First-principles data

At the r²SCAN with the coupling to phonons level, dimolybdenum carbide (Mo₂C) (Pbcn) shows an electronic heat capacity coefficient γel (r2SCAN functional) of 6.49 mJ/(mol K²). As measured, it has a Sommerfeld coefficient of 6.81 mJ/(mol K²) (alpha-Mo2C, orthorhombic, polycrystal, nominal composition Mo0.65C0.35, calorimetry). According to r²SCAN with the coupling to phonons, NbGe2 (P6222) has an electronic heat capacity coefficient γel (r2SCAN functional) of 6.84 mJ/(mol K²). As measured, it has a Sommerfeld coefficient of 7.35 mJ/(mol K²) (by heat capacity, on a single crystal).